compound, space group, case, functional, remark, result, lab value
La6YS8, "Fm-3m, cubic", -, r2SCAN+rVV10, -, volume 26 Å³/atom, -
Aurivillius-phase Bi2W2O9, "Pbcn, orthorhombic", "H(i) center, under the most favorable growth conditions for the defect", r2SCAN with HSE06 band edges, -, formation energy with Fermi level at valence band top (charge +1) -1.90 eV, -
full-Heusler VCo2Sn, -, -, PBEsol+DMFT, -, largest lasting moment of a d shell in the paramagnet 0.656 μB; largest instantaneous moment of a d shell 1.970 μB; mass enhancement of the quasiparticles 2.105, -
bixbyite In2O3, "Ia-3, cubic", (Hf(In) + Mo(In)) complex, HSE, -, net spin moment (charge +3) 1 μB; net spin moment (charge +2) 2 μB, -
ε-Bi2O3, "Pccn, orthorhombic", ε_biax = +3% in the (100) plane, HSE, -, "calculated smallest direct gap 3.352 eV; energy relative to the unstrained cell 8.113 meV/atom; mean in-plane stress, positive in tension 2.161 GPa", "unstrained Bi2O3 (β, tetragonal, P-421c): band gap 2.58 eV"
C15 ZrZn2, "Fd-3m, cubic", -, vdW-DF-cx, -, volume 16 Å³/atom, volume 16.86 Å³/atom (diffraction)
LiInSe2, Pna21, -, r2SCAN+rVV10, -, shear modulus 14.4 GPa; Young's modulus 38.0 GPa; Poisson ratio 0.32; density 4.48 g/cm³; hydrostatic bulk modulus 35.1 GPa; universal anisotropy index 0.20, density 4.47 g/cm³ (orthorhombic)
Mn3Al4Si2C2, "C2/c, monoclinic", -, r²SCAN, -, density 4.24 g/cm³; cohesive energy 4.54 eV/atom; states at Fermi level 0.231 per eV per atom, -
LaIrIn2, "Cmcm, orthorhombic", isolated Mn impurity, r²SCAN, it replaces In, heat of solution at saturation 0.20 eV; change of volume -4.6 Å³ per solute atom; solute moment 4.1 μB, -
ordered Sr2NI0.5Cl0.5, "R-3m, rhombohedral", -, r2SCAN+rVV10, -, distance to the next valence band 0.00 eV, -
Ca4Ag4Bi3Sb, I4mm, -, HSE, -, volume 27 Å³/atom, -
Pd5Ag2Sn, I4/mmm, -, r²SCAN, "metallic, and in good metals electrons carry most of the heat", bulk over shear modulus 3.09; longitudinal sound speed 4.38 km/s; transverse sound speed 2.08 km/s; mean sound speed 2.34 km/s; Debye temperature 277 K; minimum lattice thermal conductivity 0.75 W/(m K), -